DFT results

Formula & Space group & System & Method & Remark & Result & measured \\
\hline
spinel CdSc$_2$Se$_4$(1 0 0) & - & - & HSE06, with the vacuum from r²SCAN+rVV10 & - & ionization energy of the lowest-energy surface (HSE06) 6.03 eV; depth of the HSE06 conduction band minimum below the vacuum level 4.72 eV & - \\
tetragonal CuSnO$_2$ & P4mm & uniaxially strained by -3% along [100] & LDA & - & cell volume per atom 14.7 Å³/atom & - \\
tetragonal AlAsO$_4$ & I-4 & - & GGA-PBE & - & lowest zone-center optical phonon frequency (negative if imaginary) 133.4 cm⁻¹; mean clamped-ion dielectric constant 2.416; direction-averaged n(0) 1.554; birefringence (n$_e$ − n$_o$) 0.013 & AlAsO4 (trigonal, P3121): refractive index = 1.596 (at 589.6 nm) \\
tetragonal B$_3$N$_2$As & I-4m2 & -0.8% equibiaxial strain in (001) & GFN1-xTB (tight binding) & - & cell volume per atom 8.2 Å³/atom & - \\
hexagonal TiWAlC & P-6m2 & - & GGA-PBEsol & - & crystal density 8.518 g/cm³; mean distance to the closest neighbouring atom 2.267 Å; a 3.000 Å; cell length c 13.55 Å; mean distance d$_{avg}$ of the 3 nearest atoms from the Ti site 2.072 Å & - \\
Hg2SO4 & P2/c & - & r²SCAN & - & crystal density 6.98 g/cm³; ΔE vs. competing phases -78 meV per atom; cohesive energy E$_c$ 3.23 eV per atom & - \\
GdAgAu & I4mm & - & r²SCAN & - & crystal density 11.88 g/cm³; cohesive energy E$_c$ 4.02 eV per atom; DOS at E$_F$ 0.36 per eV per atom & - \\
hexagonal EuIr$_5$ & P6/mmm & - & r²SCAN & - & crystal density 17.65 g/cm³; ΔE vs. competing phases 131 meV per atom; cohesive energy E$_c$ 6.46 eV per atom; DOS at E$_F$ 1.34 per eV per atom & - \\
tetragonal CaRuSiH(1 0 2) & P4/nmm & - & r²SCAN+rVV10 & - & specific surface energy 1.34 J/m^2 & - \\
VCoSi & Pnma & (100) surface, 5.9 Å film & MS2 & - & electron work function 4.78 eV & - \\
defect chalcopyrite HgAl2Se4 & I-4 & - & HSE06@PBE & - & calculated minimum vertical band gap 2.399 eV & - \\
monoclinic YInSiO$_5$ & C2/c & gap: G0W0 & the Bethe-Salpeter equation (on r²SCAN's bands) & - & BSE-calculated electron–hole binding energy of the lowest-lying spin-singlet exciton 0.454 eV; energy offset ΔE of the lowest optically bright exciton from the lowest singlet state 0.000 meV; energy difference ΔE between the first non-dark singlet state and the lowest singlet state 0.000 meV; total oscillator strength of the lowest bright exciton 0.27 per nm³; polarization-maximized oscillator strength of the lowest bright excitonic transition 0.8 per nm³; singlet–triplet energy gap ΔE$_{ST}$ 183.0 meV & - \\
hexagonal NaSrBi & P6$_3$/mmc & - & r²SCAN+rVV10 & - & crystal density 5.36 g/cm³; ΔE vs. competing phases 70 meV per atom; cohesive energy E$_c$ 2.72 eV per atom; DOS at E$_F$ 0.01 per eV per atom & - \\
monoclinic ordered Sn$_{0.25}$Si$_{0.75}$O$_2$ & C2 & - & rigid-ion Morse (force field) & - & shear modulus (VRH average) 21.68 GPa; Hill Young's modulus E$_H$ 37.70 GPa; Poisson's ratio (Voigt–Reuss–Hill average) -0.131; polycrystalline longitudinal sound velocity 3.541 km s⁻¹; polycrystalline transverse sound velocity 2.645 km s⁻¹; Debye characteristic temperature from elastic data 344.9 K & - \\
tetragonal Th$_3$Sn$_2$C & P4/mbm & treated as non-magnetic & r²SCAN & - & crystal density 10.01 g/cm³; cohesive energy E$_c$ 5.85 eV per atom; DOS at E$_F$ 0.527 per eV per atom & - \\
tetragonal HfTi$_2$C$_3$ & I4/mmm & - & GGA-PBEsol & - & formation enthalpy -0.90 eV per atom & - \\
rock-salt LuS & - & - & LDA & - & near-Fermi-level density of states (DOS, window half-width ≈ 0.2 eV) 0.393 states/eV per atom; average v$_F$ 9.923 10⁵ m/s; polarization-averaged intraband plasma energy 7.574 eV; orientationally averaged ρλ figure of merit 8.921 10⁻¹⁶ Ω m² & - \\
BaPtSi & P213 & - & r²SCAN & - & crystal density 8.04 g/cm³; cohesive energy E$_c$ 5.21 eV per atom; DOS at E$_F$ 0.21 per eV per atom & - \\
monoclinic Cs$_3$Na$_2$TiAs$_3$ & C2/m & - & GGA-PBE & - & formation enthalpy -0.58 eV per atom & - \\
cubic AlB$_3$N$_4$ & P-43m & +2.25% [110]/[001] shear strain & GGA-PBEsol & - & bulk elastic modulus 315 GPa & - \\
hexagonal CaCd$_2$ & P6$_3$/mmc & - & GGA-PBEsol & - & logarithmically averaged phonon energy ħω_log 10.7 meV; twice the first moment of the Eliashberg function α²F(ω) 45 meV² & - \\
tetragonal Be$_5$P$_4$N$_{10}$ & P-4 & - & GGA-PBE & - & formation enthalpy -0.79 eV per atom & - \\
monoclinic Y$_2$MnCrO$_6$ & P2$_1$/c & - & r²SCAN & - & formation enthalpy -3.10 eV per atom & - \\
orthorhombic TiRh & Pnma & - & r²SCAN & - & crystal density 8.23 g/cm³; cohesive energy E$_c$ 5.82 eV per atom; DOS at E$_F$ 0.733 per eV per atom & TiRh (phase not stated): density = 8.31 g/cm³ \\
orthorhombic La$_4$Ga$_9$Ge & Amm2 & - & r²SCAN & - & crystal density 6.63 g/cm³; ΔE vs. competing phases 10 meV per atom; cohesive energy E$_c$ 3.97 eV per atom; DOS at E$_F$ 0.32 per eV per atom & - \\
tetragonal LaOs$_2$Al$_2$B & P4/mmm & - & linear response in PBEsol & - & electron-phonon coupling strength 0.21 & - \\
cubic ordered Hf$_{0.25}$Zr$_{0.75}$N & Pm-3m & - & GGA-PBEsol & - & Poisson's ratio (Voigt–Reuss–Hill average) 0.251; polycrystalline longitudinal sound velocity 7.410 km s⁻¹; polycrystalline transverse sound velocity 4.275 km s⁻¹; Debye characteristic temperature from elastic data 622.8 K & - \\
monoclinic TeSe$_2$ & C2/m & - & optB86b-vdW & - & crystal density 5.84 g/cm³; ΔE vs. competing phases 15 meV per atom; DOS at E$_F$ 0.00 per eV per atom & - \\
tetragonal KCoO$_2$ & I-42d & - & r²SCAN+U fit to orders & - & magnon bandwidth W from a fit to the energies of magnetic configurations 146 meV; θ$_{CW}$ (fit to energies of magnetic configurations) -1366 K; magnon velocity from energy mapping 47.5 km s⁻¹; MFA antiferromagnetic transition temperature T_N by energy-mapping analysis 1131 K & - \\
cubic LiBC & F-43m & - & HSE & - & cell volume per atom 6.2 Å³/atom & - \\
layered lithium cobalt oxide & R-3m & - & GGA-PBEsol & without LO-TO splitting & maximum zone-center phonon frequency (no LO-TO splitting) 586 cm⁻¹ & highest zone-centre phonon = 594 cm⁻¹ (powder, Raman mapping) \\
tetragonal NaTi$_2$SbO$_6$ & P4mm & - & r²SCAN+U & - & formation enthalpy -2.63 eV per atom & - \\